Calculated properties

Within HSE06, orthorhombic Be₃S₂O₈Cl₂ (Fdd2, #43) is found to have a calculated bandgap energy of 8.0 eV. Within r²SCAN+U, monoclinic MoCrF₇ (C2/c, #15) is found to have a V/N of 15 Å³ per atom. CaNiF6 (R-3) was studied in r2SCAN, where its net magnetization equals 0.0 μB/atom. AgSbF6 (R-3) was studied in HSE06, where its calculated bandgap energy equals 3.8 eV. Within optB88-vdW, a neutral vacancy on the Ba sublattice (V_Ba) in cubic NbZrSrBaO₆ (F-43m, #216) (calculated in a cell of 40 atoms) (remark: doubtful) is found to have a near-Fermi-level density of states (DOS, window half-width ≈ 0.4 eV) of 0.159 states/eV per atom. Within PBEsol, Ir2GaGe (Fm-3m) is found to have a V/N of 14 Å³ per atom. Measurements on ZrSiO4 (I41/amd) find a shear modulus of 109 GPa (zircon, single crystal, 298 K, isotropic average, nonmetamict), a Young's modulus of 226 GPa (zircon, ceramic, 293 K, sintered thin rods), a C11 of 423 GPa (zircon), a C12 of 69.7 GPa (zircon, single crystal, 298 K, nonmetamict), a C13 of 154.2 GPa (zircon, single crystal, 298 K) and a C33 of 490 GPa (zircon). zircon-type ZrSiO₄ was studied in PBEsol, where its G_H equals 101.6 GPa, its Young's modulus (Voigt–Reuss–Hill average) equals 264.3 GPa, its elastic stiffness coefficient c11 equals 406.1 GPa, its elastic stiffness coefficient c12 equals 68.03 GPa, its elastic stiffness coefficient c13 equals 149.6 GPa and its elastic stiffness coefficient c33 equals 465.4 GPa. In experiments on AgInS2 (I-42d), the volume is 24.16 Å³/atom (diffraction). Within PBE, chalcopyrite silver indium disulfide (I-42d, #122) is found to have a V/N of 25 Å³ per atom. Within r²SCAN+rVV10, rhombohedral RaGe₂Br₆ (R3, #146) is found to have an E_f of -1.1 eV per atom. a (10-11)-oriented rosiaite-type strontium metaantimonate surface (film thickness 7.0 Å) was studied in PBEsol, where its VBM depth below vacuum equals 6.7 eV. A free-standing 2D crystal of 1T-titanium(IV) telluride (P-3m1, #164) (2 ML) was studied in PBE+D3(BJ), where its energy of cleavage equals 0.7 J/m². Within r2SCAN, trigonal Pt₂GdSrAs₂ (P-3m1, #164) is found to have a crystal density of 9.79 g cm⁻³, an E_compound − E_competing phases of -12 meV per atom, a cohesive energy (E_coh) of 5.09 eV per atom and a DOS at E_F of 0.22 per eV per atom. A free-standing 2D crystal of rhombohedral Ga₂SeS (R3m, #160) (layer count 1) was studied in PET-OMat-S+D3(BJ) (machine-learned potential), where its energy of cleavage equals 0.3 J/m². Within r2SCAN, tetragonal NiFeB (P4/mbm, #127) is found to have a bulk modulus B of 238 GPa. Within r²SCAN, of the electrons alone, at long wavelengths, CsHfF5 (Cmm2) is found to have a n of 1.517 and a n_max − n_min of 0.045. tetragonal GaAlAs₂ (P-4m2, #115) (-0.8% biaxial strain parallel to (001)) was studied in PBEsol (remark: doubtful), where its static ε_r equals 14. tetragonal Ge₃C (P-4m2, #115) was studied in PBEsol (remark: without LO-TO splitting), where its top zone-centre optical mode equals 551 1/cm. BaPdAl2 (Cmcm) was studied in r²SCAN, for the best-conducting or the mean polarisation, where its energy of the lowest-lying plasmon mode for the most conducting or the mean polarization equals 10.90 eV. orthorhombic Nb₂NdCsO₇ (Pmc2₁, #26) was studied in r2SCAN, where its crystal density equals 5.66 g cm⁻³ and its E_compound − E_competing phases equals 13 meV per atom. Within PBEsol, hexagonal Al₃NbB₈ (P6/mmm, #191) is found to have a calculated bandgap energy of 0.0 eV. Within rSCAN, cubic WIn₃ (Fm-3m, #225) is found to have a near-Fermi-level density of states (DOS, window half-width ≈ 0.4 eV) of 0.992 states/eV per atom. In the lab, BeSe (F-43m) shows a bulk modulus of 92 GPa (zincblende). zinc-blende BeSe (F-43m) was studied in PBEsol, where its bulk modulus B equals 79 GPa. Within r2SCAN, Nd2Ti2O7 (P21) (remark: without LO-TO splitting) is found to have a top zone-centre optical mode of 814 1/cm. Experiment gives NiPS3 (C2/m) a = 5.812 Å (on the paper's own axes). monoclinic nickel hexathiohypodiphosphate (C2/m, #12) was studied in PBE+D3(BJ), where its unit cell dimension a equals 5.749 Å, its b-axis length equals 9.961 Å and its c lattice constant equals 6.448 Å.